DFT results

According to a Pourbaix diagram (r2SCAN+D4, with tabulated energies of ions and oxides), MoTeS (Pnma, #62) has a proportion of atoms other than O and H forming aqueous or gaseous species at 0 V and pH 0 of 67 % and a volume ratio of oxygen-containing solid products to the parent phase at pH 0 and 0 V of 0.0.